First-principles data

v2-sregTM gives PtNi [P4/mmm] (same cell size and shape as RuPt) a total magnetic moment per atom of 0.61 μB per atom. Experiment gives unstrained Ni0.5Pt0.5 (alloy, Fm-3m) a saturation moment per atom of 0.22 μB (average moment per atom).
r2SCAN+rVV10 predicts that Tb3As2S [C2/m] has a ρ of 7.79 g cm⁻³, a signed distance to the hull of all other phases (positive above) of -2 meV atom⁻¹ and a density of states at the Fermi level of 0.24 per eV per atom.
r2SCAN+U+rVV10 predicts that FePbCs2Br6 [Immm] has a cell volume per atom of 34.6 A^3/atom.
r²SCAN predicts that Pd2La3B2N3 [I4/mmm] has a number of electrons in occupied 2p states per B atom of 2.0, a centre of gravity of the occupied B 2p states with respect to the Fermi energy of -4.79 eV, a number of electrons in occupied 2p states per N atom of 3.9 and a centre of gravity of the occupied N 2p states with respect to the Fermi energy of -3.73 eV.
HSE06 predicts that WCu2Se4 [P-42m] has a calculated monolayer energy gap of 2.05 eV.
r²SCAN gives HfTiCoCu [F-43m] a number of electrons in occupied 3d states per Cu atom of 9.6 and a centre of gravity of the occupied Cu 3d states with respect to the Fermi energy of -3.63 eV.
PBEsol gives the (110) face of FeCaBa2O6 [Fm-3m] (thickness t = 8.7 Å) a ⟨dNN⟩ of 2.052 angstrom, a vertical distance between the film's topmost and bottommost nuclei of 8.107 angstrom and a closest atom–atom distance of 1.744 angstrom.
r²SCAN gives Sr6Ge5N2 [Pmmn] a second-order elastic constant C11 of 110 GPa, a second-order elastic constant C12 of 19.4 GPa, a second-order elastic constant C13 of 23.7 GPa, a second-order elastic constant C22 of 102 GPa, a second-order elastic constant C23 of 27.6 GPa and a second-order elastic constant C33 of 86.3 GPa.
HSE06 predicts that La2NiPtO6 [C2/m] (spins parallel) has a calculated E_gap of 3.36 eV.
r²SCAN gives BiMgO5As [P-1] a Bader volume averaged over Bi sites of 19.7 Å^3, a Bader volume averaged over Mg sites of 4.8 Å^3, a Bader volume averaged over As sites of 7.7 Å^3 and a Bader volume averaged over O sites of 14.8 Å^3.
LDA predicts that YMoO4 [C2/c] has a total magnetic moment per atom of 0.15 μB per atom.
r²SCAN gives SrNb15C8 [Cm] a cell volume per atom of 14.6 A^3/atom.
r²SCAN gives Sc3RbF10 [Pmma] a bulk-to-shear modulus ratio of 1.35, a longitudinal speed of sound of 5.11 km s⁻¹, a transverse wave speed cT of 3.12 km s⁻¹, an average acoustic velocity of 3.44 km s⁻¹, a Debye temperature (ΘD) of 424 K and a minimal lattice thermal conductivity (k_min) of 1.1 W m-1 K-1.
r²SCAN gives glassy Ni76Mo14N10 (remark: a learned potential made the glass; some cells are partly ordered; this method failed its lab check) a κL(300 K) of 0.85 W m-1 K-1.
HSE06 gives N(Se) in ordered CuGa0.5Al0.5SeS [C2] (remark: further charges may be stable) a charge-state transition level (0/-) referenced to the VBM of 0.33 eV and a charge-state transition level (0/-) under the CBM of 1.84 eV.
HSE06 with spin–orbit coupling gives holes in MgBaGe [P4/nmm] a S at carrier concentration 1e+18 cm⁻³ and T = 600 K of 25 μV/K, a S at carrier concentration 1e+19 cm⁻³ and T = 600 K of 26 μV/K, a S at carrier concentration 1e+20 cm⁻³ and T = 600 K of 33 μV/K and a S at carrier concentration 1e+21 cm⁻³ and T = 600 K of 34 μV/K.